We ran r2SCAN on Sc2Hf2N3 (C2/m, no. 12) and found that its energy above the convex hull is 71 meV/atom, its E_coh is 6.82 eV/atom, its Fermi-level density of states is 0.28 per eV per atom, its bare Sommerfeld coefficient is 4.55 mJ/(mol K²), its density ρ is 8.77 g cm⁻³ and its formation energy per atom including spin-orbit coupling is -1.792 eV/atom.
We ran r2SCAN on Mo3CP2 (R32, no. 155) and found that its αV/3 (300 K) is 5.574 10⁻⁶/K, its Grüneisen constant γ at 300 K is 1.630, its heat capacity Cp at 300 K is 125.46 J/(mol K) and its entropy at 298.15 K is 117.24 J/(mol K).
When Ti6Rh5Pd (Immm, no. 71) is calculated with r2SCAN, the energy above the convex hull is 34 meV/atom, the E_coh is 5.69 eV/atom, the Fermi-level density of states is 0.97 per eV per atom, the bare Sommerfeld coefficient is 27.4 mJ/(mol K²) and the density ρ is 8.46 g cm⁻³.
When a (10-10) slab of Ti6SnSb2 (≈12-Å-thick layer with the outermost Ti substituted by Ta, indices in the ordered crystal's lattice basis) is calculated with PBEsol+DMFT, the γel is 14.238 mJ/(mol K²).
We ran r2SCAN on scheelite-type sodium pertechnetate (NaTcO4) (I41/a, no. 88) and found that its 50 K vibrational entropy is 15.6 J/(mol K), its 100 K vibrational entropy is 47.4 J/(mol K), its 200 K vibrational entropy is 103.2 J/(mol K), its 298 K vibrational entropy is 145.2 J/(mol K), its 600 K vibrational entropy is 232.8 J/(mol K) and its 1000 K vibrational entropy is 304.8 J/(mol K).
When magnesium dititanate (MgTi2O5) (Cmc21, no. 36) is calculated with r2SCAN, the Cv(50 K) is 12.0 J/(mol K), the Cv(100 K) is 48.0 J/(mol K), the Cv(200 K) is 110.4 J/(mol K), the Cv(298 K) is 145.6 J/(mol K), the Cv(600 K) is 182.4 J/(mol K) and the Cv(1000 K) is 192.8 J/(mol K). In experiments on MgTi2O5 (Cmcm), the heat capacity is 146.86 J/(mol K) (298 K, low-temperature calorimetry).
When Mg3Pt2Sn (Pmc21, no. 26) is calculated with r2SCAN, the energy above the convex hull is 78 meV/atom, the E_coh is 3.95 eV/atom, the Fermi-level density of states is 0.36 per eV per atom, the bare Sommerfeld coefficient is 5.16 mJ/(mol K²), the density ρ is 8.75 g cm⁻³ and the formation energy per atom including spin-orbit coupling is -0.630 eV/atom.
When AgZn2F5 (Cmcm, no. 63) is calculated with r2SCAN, the Cv(50 K) is 46.4 J/(mol K), the Cv(100 K) is 100.0 J/(mol K), the Cv(200 K) is 156.0 J/(mol K), the Cv(298 K) is 176.8 J/(mol K), the Cv(600 K) is 193.6 J/(mol K) and the Cv(1000 K) is 197.6 J/(mol K).
We ran r2SCAN on MgRhPtGa (F-43m, no. 216) and found that its energy above the convex hull is 61 meV/atom, its E_coh is 4.69 eV/atom, its Fermi-level density of states is 0.50 per eV per atom, its bare Sommerfeld coefficient is 4.68 mJ/(mol K²), its density ρ is 11.36 g cm⁻³ and its formation energy per atom including spin-orbit coupling is -0.753 eV/atom.
We ran r2SCAN, harmonic on Cr3Al2Ge4 (Fdd2, no. 43) and found that its upper-to-lower edge frequency ratio of the lowest phonon band gap (r2SCAN, 1 if no gap) is 1.04, its r2SCAN zero-point vibrational energy is 37.2 meV/atom and its harmonic vibrational entropy at 298 K from r2SCAN is 260.1 J/(mol K).
When rhodium aluminide (RhAl) (P4/mmm, no. 123) is calculated with PBEsol, the αV/3 (300 K) is 8.671 10⁻⁶/K, the Grüneisen constant γ at 300 K is 1.957, the heat capacity Cp at 300 K is 45.46 J/(mol K) and the entropy at 298.15 K is 50.28 J/(mol K).
We ran r2SCAN on Ca2ZrRh3 (Cmmm, no. 65) and found that its energy above the convex hull is 32 meV/atom, its E_coh is 4.95 eV/atom, its Fermi-level density of states is 0.41 per eV per atom, its bare Sommerfeld coefficient is 5.76 mJ/(mol K²) and its density ρ is 7.02 g cm⁻³.
When NbAl12 (Im-3, no. 204) is calculated with r2SCAN, the energy above the convex hull is 84 meV/atom, the E_coh is 3.87 eV/atom, the Fermi-level density of states is 0.54 per eV per atom, the bare Sommerfeld coefficient is 16.4 mJ/(mol K²) and the density ρ is 3.12 g cm⁻³.
When CuMnO3 (P-1, no. 2) is calculated with r2SCAN+U, the Cv(50 K) is 8.5 J/(mol K), the Cv(100 K) is 30.0 J/(mol K), the Cv(200 K) is 69.5 J/(mol K), the Cv(298 K) is 92.0 J/(mol K), the Cv(600 K) is 114.5 J/(mol K) and the Cv(1000 K) is 121.0 J/(mol K).
When Ru4Co4Au (I4/mmm) is calculated with PBEsol+DMFT, the γel is 39.807 mJ/(mol K²).
We ran PBEsol+DMFT on A15 Nb3Te and found that its γel is 5.684 mJ/(mol K²).
When SrIrAl4 (Cmcm, no. 63) is calculated with r2SCAN, the energy above the convex hull is 106 meV/atom, the E_coh is 4.41 eV/atom, the Fermi-level density of states is 0.39 per eV per atom, the bare Sommerfeld coefficient is 5.46 mJ/(mol K²), the density ρ is 5.41 g cm⁻³ and the formation energy per atom including spin-orbit coupling is -0.523 eV/atom.
We ran PBEsol+DMFT on TiZrTa2Si2 (I4mm) and found that its γel is 7.458 mJ/(mol K²).
We ran r2SCAN+rVV10, quasi-harmonic to first order, at constant pressure, with the electrons' part, if any on Ta8W (I4/mmm, no. 139) and found that its r2SCAN-calculated heat capacity Cp at 300 K is 226.8 J/(mol K).
When fluorite-type neptunium dihydride (NpH2) is calculated with r2SCAN, the E_coh is 3.57 eV/atom, the Fermi-level density of states is 0.28 per eV per atom, the bare Sommerfeld coefficient is 1.95 mJ/(mol K²), the density ρ is 10.43 g cm⁻³ and the formation energy per atom including spin-orbit coupling is -0.519 eV/atom. In the lab, it shows a density of 10.41 g/cm³ (fluorite) and a formation enthalpy of -117.1 kJ/mol.
We ran r2SCAN+rVV10 on a-Al0.65Si0.35O0.67N0.67 (remark: a learned potential made the glass) and found that its phonon entropy Sph (T = 300 K) is 1.43 k_B per atom and its zero-point energy (ZPE) is 99.2 meV/atom.
We ran r2SCAN on Ti4NbGa3 (I4/mmm, no. 139) and found that its energy above the convex hull is 49 meV/atom, its E_coh is 4.66 eV/atom, its Fermi-level density of states is 0.39 per eV per atom, its bare Sommerfeld coefficient is 7.28 mJ/(mol K²) and its density ρ is 6.42 g cm⁻³.
We ran r2SCAN on BaBiPtO6 (P312, no. 149) and found that its energy above the convex hull is 42 meV/atom, its E_coh is 4.32 eV/atom, its Fermi-level density of states is 0.57 per eV per atom, its bare Sommerfeld coefficient is 12.15 mJ/(mol K²), its density ρ is 7.14 g cm⁻³ and its formation energy per atom including spin-orbit coupling is -1.285 eV/atom.
We ran PBEsol+DMFT on the (110) surface of Hf4MoPd (P4/mmm) (9.4 Å film) and found that its γel is 18.078 mJ/(mol K²).
We ran PBEsol+DMFT on TiMoSi2 (Pmm2, no. 25) and found that its γel is 4.616 mJ/(mol K²).
When Ti6Fe7Zn5 (P63/mmc) is calculated with r2SCAN+DMFT at 600 K with a fixed double counting, the DMFT magnetic-ion character of the band-edge states (lesser of the two edge values, 0 if there is no gap or a broad band defines it) is 0.00 % and the electronic heat capacity coefficient by DMFT is 130 mJ/(mol K²).
When iron digermanide (FeGe2) (I4/mcm, no. 140) is calculated with PBEsol+DMFT, the γel is 32.55 mJ/(mol K²).
We ran r2SCAN on La4Co3RuSi4 (P-4m2) and found that its energy above the convex hull is 6 meV/atom, its E_coh is 5.26 eV/atom, its Fermi-level density of states is 0.36 per eV per atom, its bare Sommerfeld coefficient is 10.1 mJ/(mol K²) and its density ρ is 6.38 g cm⁻³.
We ran r2SCAN+rVV10, harmonic, at constant volume on spinel Lu2CdSe4 and found that its lattice specific heat at 298 K in the harmonic approximation (r2SCAN) is 168.7 J/(mol K).
We ran r2SCAN on Sr2GaTiO6 (Fm-3m, no. 225) and found that its energy above the convex hull is 69 meV/atom, its E_coh is 5.65 eV/atom, its Fermi-level density of states is 0.41 per eV per atom, its bare Sommerfeld coefficient is 9.6 mJ/(mol K²) and its density ρ is 5.42 g cm⁻³.
We ran r2SCAN on NiPtZn3Sn2 (P63/mmc, no. 194) and found that its energy above the convex hull is 7 meV/atom, its E_coh is 3.36 eV/atom, its Fermi-level density of states is 0.26 per eV per atom, its bare Sommerfeld coefficient is 4.34 mJ/(mol K²), its density ρ is 9.57 g cm⁻³ and its formation energy per atom including spin-orbit coupling is -0.317 eV/atom.
We ran r2SCAN+rVV10 on a-In2O3–SiO2–GeO2 (62.6 mol% In2O3, 27.6 mol% SiO2, 9.8 mol% GeO2) (remark: a learned potential made the glass) and found that its phonon entropy Sph (T = 300 K) is 2.50 k_B per atom and its zero-point energy (ZPE) is 69.7 meV/atom.